AgCl₆Cs₂Sb double perovskite (Fm-3m), at 4 GPa by PBE → CBM effective mass 0.36 m_0
Na₂Se₄SiTl₂ (P2₁) by r²SCAN+rVV10 → total magnetic moment per atom 0.00 Bohr magnetons per atom
MgO (F-43m), no spin by r2SCAN → crystallographic density D_x 2.83 g/cm3, cohesive energy E_c 5.11 eV atom⁻¹ [measured: MgO (Fm-3m): cohesive energy = 5.39 eV per atom; MgO (periclase, Fm-3m): density = 3.58 g/cm³ (298 K)]
F₅FeMn₂O (Pmn2₁) by r²SCAN+U → total magnetic moment per atom 0.00 Bohr magnetons per atom
KLaSe₃ (Pmmn) by r²SCAN+rVV10 → crystallographic density D_x 4.63 g/cm3, decomposition energy ΔE_d (compound minus competing phases) 37 meV atom⁻¹, cohesive energy E_c 4.31 eV atom⁻¹
CoTe₂, atomically thin sheet, two layers, parallel, Te over Co by rev-vdW-DF2 → mean density of states in a window of roughly ±0.2 eV centred on E_F 0.571 states/eV per atom
TiHfC2 (I41/amd) by PBEsol → lowest optical phonon frequency at Γ (imaginary shown as negative) 174.2 cm-1, phonon-induced electrical resistivity parallel to the basal plane at 300 K 18.15 micro-ohm cm, phonon contribution to the c-axis resistivity at 300 K 15.56 micro-ohm cm, electron-phonon coupling strength λ 0.206, electronic MFP λ_e (T = 300 K) 18.21 nm
SeV (P6₃/mmc) by r²SCAN linear response → linear-response Curie–Weiss temperature Θ_CW -544 K [measured: Curie-Weiss temperature = -2570 K (α)]
PtBeSi (Pnma) by r²SCAN, for the best-conducting or the mean polarisation (remark: above a zero of ε1 at 1.76 eV that is too damped to count) → E_pl of the lowest plasmon mode (best-conducting or average polarization) 20.87 eV
CN₂Na₂ (C2/m) by a fit to the RPA's screening (on r²SCAN's bands) → range-separation parameter μ 1.32 Å⁻¹
Sr3SbI3 (Pm-3m) by evGW0 → calculated VBM–CBM gap 2.68 eV
CeO₆PaSc (Imm2), no spin by r2SCAN → G-modulus 77 GPa, Young's modulus E 206 GPa
EuAl2H8 (P-1) by r2SCAN → calculated smallest valence-to-conduction band separation at the same k-point 0.81 eV
Bi₄O₇ (P2₁2₁2₁), no spin by r²SCAN+rVV10 → volume 15.2 Å³/atom [measured: Bi4O7 (P-1): volume = 15.47 Å³/atom (diffraction)]
Cs₂NiO₆Rh (C2/c) by r²SCAN+U → crystallographic density D_x 4.75 g/cm3, decomposition energy ΔE_d (compound minus competing phases) 62 meV atom⁻¹
SeSnTe₄Zn₄ (P4mm) by PW91 → formation enthalpy -0.04 eV atom⁻¹